Q: What does a hybrid's calculation of manganese's light (HSE06 ΔSCF on r²SCAN+U's structure, scaled to measurement) give for thortveitite-type dizinc pyrophosphate?
A: The emission energy Eem of Mn²⁺ is 1.75 eV.

Q: What does DFT-PBE give for FeCoB2 (space group I-4m2)?
A: The atomic volume is 7.9 Å3/atom.

Task: estimate the DFT-HSE06 result for CaN4Sn2Sr (space group R-3m, #166).
Answer: theoretical direct gap Eg^dir 2.54 eV

Q: What does rSCAN give for AlAsGaSb (space group P3m1, #156) (remark: doubtful: it includes the strain energy of another functional's geometry)?
A: The formation enthalpy is -0.32 eV atom⁻¹.

Task: estimate the DFT-PBE result for BiCsK2 (space group Fm-3m, #225).
Answer: crystal density 3.93 g/cm3, decomposition energy (negative if stable) 3 meV atom⁻¹ and cohesive energy 1.62 eV atom⁻¹

Q: What does DFT-PBE give for MgSe2Zn (space group R-3m, #166)?
A: The lowest optical phonon frequency at Γ (imaginary shown as negative) is 39.05 cm⁻¹.

Q: What does r²SCAN+rVV10 give for CaLaN (space group R3m, #160)?
A: The atomic volume is 24.2 Å3/atom.

When Ga2Y (P6/mmm) at ambient pressure is measured, the volume is 21.05 Å³/atom (diffraction).
Task: estimate the vdW-DF-C09 result for Ga2Y (space group P6/mmm, #191) (under 1 GPa pressure).
Answer: atomic volume 20.1 Å3/atom

Task: estimate the DFT-r2SCAN result for LaRu4B4 (space group P42/n).
Answer: crystal density 8.54 g/cm3, decomposition energy (negative if stable) 10 meV atom⁻¹, cohesive energy 6.51 eV atom⁻¹ and D(EF) 0.72 per eV per atom

Task: estimate the SevenNet-l3i5 (machine-learned potential) result for AgF6GeRb (space group P3m1, #156).
Answer: atomic volume 17.1 Å3/atom

In experiments on PbPt (P63/mmc), the volume is 21.49 Å³/atom (diffraction).
Task: estimate the DFT-r2SCAN result for PbPt (space group P6_3/mmc, #194).
Answer: atomic volume 22.4 Å3/atom

Q: What does DFT-PBEsol give for NbAs2 (space group C2/m)?
A: The isotropic shear modulus μ (Hill approximation) is 97.57 GPa, the VRH Young's modulus is 237.3 GPa, the Poisson's ratio (Hill) is 0.216, the vL (polycrystal) is 5.959 km/s, the polycrystalline transverse sound velocity is 3.587 km/s and the Debye temperature from elastic wave velocities is 453.0 K.

Experimentally, ZnS (P63mc) has a band gap of 3.91 eV (2H, 2 K, gap at Gamma).
Q: What does DFT-PBEsol give for hexagonal zinc monosulfide?
A: The theoretical band gap is 2.15 eV.

Q: What does DFT-PBEsol give for MgO2Zn (space group P4/mmm, #123) ((001) in-plane biaxial strain of -1.2%)?
A: The elastic stiffness coefficient c33 is 264.2 GPa, the elastic stiffness coefficient c44 is 109.7 GPa, the E(ε) − E(0) is 3.086 meV atom⁻¹, the average in-plane stress (tensile positive) is -3.775 GPa, the Poisson's ratio (Hill) is 0.270 and the vL (polycrystal) is 7.697 km/s.

Task: estimate the DFT-PBEsol result for AgLi7O4 (space group P-43m, #215).
Answer: hole conductivity effective mass (directional harmonic mean) 1.681 m_0

Q: What does DFT-r2SCAN give for Ba2O6PbZr (space group R32, #155)?
A: The atomic volume is 15.2 Å3/atom.

Task: estimate the DFT-PBEsol result for Ga4PSb3 (space group P-43m, #215).
Answer: theoretical band gap 0.00 eV

Task: estimate the DFT-PBEsol result for LaZn3 (space group Pm-3m, #221).
Answer: atomic volume 21.0 Å3/atom

Q: What does DFT-r2SCAN give for Si5Sn (space group I-4m2, #119) ((001) in-plane biaxial strain of -3%)?
A: The relative change in the (001) interplanar spacing is 2.259 %.

Q: What does DFT-PBE give for PbSiF6 (space group I-4)?
A: The crystal density is 4.67 g/cm3 and the cohesive energy is 4.67 eV atom⁻¹.

Task: estimate the DFT-r2SCAN result for AlGd2Ni2 (space group Immm, #71) (remark: the magnetic order is undecided).
Answer: max. atomic moment 7.14 μ_B, magnetisation μ0M 0.00 T, abs(P(EF)) 0.0 % and energy gain of the FM state over the most stable alternative spin configuration -2 meV per magnetic atom

Task: estimate the DFT-r2SCAN result for LaIr2Ge2 (space group I4/mmm).
Answer: formation enthalpy -0.86 eV atom⁻¹

Q: What does vdW-DF-cx give for bismuth orthoarsenate (space group I4_1/amd, #141)?
A: The net spin moment is 0.00 μB/atom.

Task: estimate the DFT-r2SCAN result for As2P7Sn12 (space group P-3m1, #164).
Answer: width of the hyperbolic energy window 0.00 eV, C* (CIE L*C*h) 3, CIE L* 88, colour coordinate a* -3, CIE b* 0.00 and lowest plasma energy ħω_p over all polarisations 3.14 eV

Q: What does DFT-r2SCAN give for LiMnN (space group R-3m, #166)?
A: The atomic volume is 10.2 Å3/atom.

Experimentally, unstrained InGaO3 (β-Ga2O3 type, C2/m) has a band gap of 3.3 eV (approximate).
Q: What does DFT-PBEsol give for hexagonal InGaO3 (space group P63/mmc) (+1.6% uniaxial strain along [0001])?
A: The theoretical minimum direct band gap is 1.686 eV.

Q: What does DFT-HSE06 give for TlRa2Br5 (space group I4/mcm)?
A: The theoretical band gap is 4.37 eV.

Q: What does DFT-PBEsol give for CrO6Rb3Sc2 (space group C2/m, #12)?
A: The crystal density is 4.97 g/cm3.

Q: What does DFT-r2SCAN give for KLiS (space group P4/nmm, #129)?
A: The ⁷Li nuclear quadrupole resonance frequency is 0.035 MHz and the lithium-7 quadrupolar coupling is 0.071 MHz.

Task: estimate the PET-OMAD-S (machine-learned potential) result for LuN2Ti (space group P4/mmm, #123).
Answer: bulk modulus K 202 GPa

Task: estimate the HSE06+D3 result for AlCl3NS (space group C2/m, #12).
Answer: theoretical direct gap Eg^dir 3.10 eV, crystal density 2.00 g/cm3 and decomposition energy (negative if stable) 254 meV atom⁻¹

Task: estimate the DFT-r2SCAN result for AuCsPo (space group P6_3/mmc, #194).
Answer: atomic volume 39.5 Å3/atom